PBEsol run on zinc-blende aluminum arsenide (space group F-43m), +1.6% biaxial strain parallel to (111) finished: volume = 24 Å³ per atom [experiment: unstrained AlAs (F-43m): volume = 22.67 Å³/atom (diffraction)]
r2SCAN run on GdNiP (space group P6_3/mmc) finished: density = 7.92 g/cm³, cohesive energy = 5.31 eV/atom, states at Fermi level = 0.37 per eV per atom
r2SCAN run on Ta2Ni3Ge (space group P63/mmc) finished: energy of formation = -0.4 eV per atom
PBEsol on HSE06 bands + spin-orbit coupling run on tetragonal germania finished: electron mobility at 300 K (mean over directions) = 394.3 cm²/(V s), electron mobility at 300 K (in the basal plane) = 347.9 cm²/(V s), electron mobility at 300 K (along c) = 487.0 cm²/(V s), electron mobility at 300 K (in the strained plane, on average) = 347.9 cm²/(V s), electron mobility at 300 K (normal to the strained plane) = 487.0 cm²/(V s)
r2SCAN run on CaAcV2O6 (space group Pmn2_1) finished: density = 6.62 g/cm³, energy above competing phases = -6 meV/atom, cohesive energy = 6.36 eV/atom, states at Fermi level = 0.18 per eV per atom
r2SCAN+rVV10 run on MnUO4 (manganese uranate) (space group Imma) finished: largest atomic moment = 3.90 μB, magnetisation = 0.78 T, lead of parallel spins over the best other order = 10 meV per magnetic atom
r2SCAN run on ordered NiSn0.25Ge0.75 (space group Pm) finished: density = 8.37 g/cm³, energy above competing phases = 38 meV/atom, cohesive energy = 4.40 eV/atom, states at Fermi level = 0.31 per eV per atom
r2SCAN run on ordered MnSb0.5As0.5 (space group Pnma) finished: density = 6.51 g/cm³, energy above competing phases = 32 meV/atom, cohesive energy = 3.28 eV/atom, states at Fermi level = 0.41 per eV per atom
HSE06 run on Zn4Sb2S7 (space group Cm) finished: calculated least direct gap = 2.33 eV, calculated band gap with spin-orbit coupling = 2.19 eV
r2SCAN run on Sr2ZnAs2 (space group Ibam) finished: net moment = 0.0 μB per atom
GW (G₀W₀@PBE) run on ordered AlP0.5As0.5 (space group P3m1), +1.2% biaxial strain parallel to (0001) finished: calculated smallest direct gap = 2.588 eV
AM05 run on CuCoNi2 (space group F-43m) finished: volume = 11 Å³ per atom
r2SCAN run on ordered Mg0.6Hg0.4 (space group P4/mbm) finished: energy of formation = -0.2 eV per atom
r2SCAN+rVV10 run on NaCuZrTe3 (space group Cmcm) finished: energy of formation = -0.9 eV per atom
PBE run on 1T-Li2MnO2 finished: density = 3.59 g/cm³, energy above competing phases = 155 meV/atom, cohesive energy = 4.27 eV/atom
r2SCAN run on RbZnBe3F9 (space group P-6c2) finished: density = 3.10 g/cm³, energy above competing phases = -7 meV/atom, cohesive energy = 4.82 eV/atom
r2SCAN run on PrAu4Bi (space group F-43m) finished: volume = 22 Å³ per atom
HSE06@PBE run on beta-strontium cyanamide, +1.6% biaxial strain parallel to (0001) finished: calculated smallest direct gap = 5.294 eV
VASP (PBEsol) run on germanium containing 10^19.92 Ga atoms/cm³ and 10^20 Sn atoms/cm³ as grown in a 10^−6 bar hydrogen ambient at 900 °C finished: log10 of the holes per cm³ = 19.92, acceptor level = 0.00790 eV
r2SCAN+rVV10 run on Ba2GeS4 (space group Pnma) (remark: without LO-TO splitting) finished: top optical phonon = 430 cm⁻¹
r2SCAN run on CoNiAs2 (space group Pnnm) finished: energy of formation = -0.2 eV per atom
HSE06@PBE run on chalcopyrite Ga0.5Al0.5N finished: calculated band gap = 4.2 eV
r2SCAN+rVV10 run on CaTaN2 (space group R-3m) finished: density = 8.67 g/cm³, energy above competing phases = -12 meV/atom, cohesive energy = 6.54 eV/atom, states at Fermi level = 0.30 per eV per atom
r2SCAN+U+rVV10 run on RbCrI3 (space group P-1) finished: density = 4.28 g/cm³, energy above competing phases = 28 meV/atom
r2SCAN+rVV10 run on ScAlSe3 (space group R3m) finished: lowest optical vibration = 50 cm⁻¹, highest vibration at Γ, with the longitudinal shift = 460 cm⁻¹, total width of the hyperbolic ranges = 97 cm⁻¹, lowest polar vibration = 122 cm⁻¹
r2SCAN run on TlScF6 (space group R-3) finished: shear modulus = 18 GPa, Young's modulus = 39 GPa
r2SCAN run on OsAu2Be3 (space group P4/mmm) finished: shear modulus = 67 GPa, Young's modulus = 179 GPa
HSE06 run on TlHCO2 (thallium(I) formate) (space group Pnna) finished: calculated least direct gap = 4.41 eV
HSE06 run on Tl2NiMnO6 (space group R3) finished: largest atomic moment = 2.72 μB, magnetisation = 0.52 T
HSE06 run on CuInSiTe4 (space group I-4) finished: calculated least direct gap = 1.90 eV
r2SCAN run on Li3PrAs2 (space group P-3m1) (remark: 4f moments left out) finished: net moment = 0.0 μB per atom
PBEsol run on GaBAs2 (space group P-4m2), -2.4% biaxial strain parallel to (001) finished: elastic constant C44 = 81.27 GPa, energy relative to the unstrained cell = 13.07 meV/atom, mean in-plane stress, positive in tension = -4.755 GPa, Poisson's ratio (Hill average) = 0.242, longitudinal speed of sound in a polycrystal = 6.046 km/s, transverse speed of sound in a polycrystal = 3.525 km/s